First-principles data

r2SCAN gives O6PuRb2Y in Fm-3m, no. 225 an energy of formation of -2.71 eV per atom.
r²SCAN+D3(BJ)-ATM gives CO2-III an energy of formation of -1.40 eV per atom.
r2SCAN gives Na2Sb2(C2O4)F6 in C2/c an energy of formation of -2.10 eV per atom.
r2SCAN predicts that Sc3PbC in Pm-3m has an energy of formation of -0.81 eV per atom.
r2SCAN gives Si4Y3 in Cmcm, no. 63 an energy of formation of -0.76 eV per atom.
r²SCAN+rVV10 gives Bi2K3ScSe6 in C2/m, no. 12 an energy of formation of -1.25 eV per atom.
r2SCAN gives Cu3Pd2Pt4 in P3m1, no. 156 an energy of formation of -0.06 eV per atom.
SevenNet-0 (machine-learned potential) gives Li4La3SbO8 in I4mm an energy of formation of -2.44 eV per atom.
MACE-MPA-0 (machine-learned potential) gives AsMn3Sn in P-4m2, no. 115 (remark: doubtful: it relaxed to a cell whose proportions differ from the given one's by over 8%) an energy of formation of 0.21 eV per atom.
r2SCAN gives BIr4 in P21/m, no. 11 an energy of formation of -0.07 eV per atom.
r2SCAN predicts that Cu2Ge3O8 in C2/m has an energy of formation of -1.42 eV per atom.
HSE06 gives GeLi2PbS4 in I-42m, no. 121 an energy of formation of -0.90 eV per atom.
PET-OMat (a learned potential that was trained on PBE), at its own relaxed structure and not DFT's gives zinc-blende SZn an energy of formation of -0.81 eV per atom. When SZn (F-43m) is measured, the formation enthalpy is -206 kJ/mol (zincblende, 298.15 K).
r2SCAN gives BaMgPt2Sc in I-4m2, no. 119 an energy of formation of -0.94 eV per atom.
r2SCAN gives KCd2Ge2 in I4/mmm an energy of formation of -0.14 eV per atom.
HSE06 gives NaCuMnTeSe in P3m1 (3 + 3 superlattice) an energy of formation of -0.79 eV per atom.
LDA gives GaIn2Sb3 in I-4m2, no. 119 an energy of formation of -0.09 eV per atom.
r²SCAN+U gives tetragonal spinel CuFe2O4 an energy of formation of -1.35 eV per atom. When CuFe2O4 (phase not stated) is measured, the formation enthalpy is -230.69 kcal/mol (single crystal, 298 K).
r2SCAN gives B3CuS3Se in C2/m, no. 12 an energy of formation of -0.35 eV per atom.
r2SCAN predicts that Ge3Hf5 in P63/mcm, no. 193 has an energy of formation of -0.74 eV per atom.
SCAN gives GaSb an energy of formation of -0.15 eV per atom. Experimentally, it has a formation enthalpy of -45.91 kJ/mol, or -0.2379 eV/atom (298 K, tin solution calorimetry).
HSE06 predicts that CdCu2S2SiTe2 in Fmm2, no. 42 has an energy of formation of -0.43 eV per atom.
r2SCAN gives RuY10Zn3 in P63/mmc, no. 194 an energy of formation of -0.25 eV per atom.
SevenNet-0 (machine-learned potential) predicts that BaNOY in P4/mmm, no. 123 has an energy of formation of -1.72 eV per atom.
r2SCAN predicts that Cs2Cu2O6Pu in R-3m, no. 166 has an energy of formation of -1.73 eV per atom.
r²SCAN+rVV10 predicts that KLiSnCl6 in P-31c has an energy of formation of -1.69 eV per atom.
TPSS gives Mg4Pd2GaAl in P-62m (remark: doubtful: it includes the strain energy of another functional's geometry) an energy of formation of -0.46 eV per atom.
r²SCAN+U gives Mg30NbO32V in P4/mmm, no. 123 an energy of formation of -2.95 eV per atom.
BEEF-vdW predicts that Cl2FRb in P4/mmm, no. 123 has an energy of formation of -1.52 eV per atom.
r²SCAN+rVV10 predicts that MgGa2Te4 in I-42m has an energy of formation of -0.55 eV per atom.
r2SCAN predicts that AuI in P42/ncm, no. 138 has an energy of formation of -0.09 eV per atom. Experiment gives it a formation enthalpy of 0.8 kJ/mol (298 K).
PBEsol gives hexagonal Laves phase Be2W an energy of formation of -0.29 eV per atom.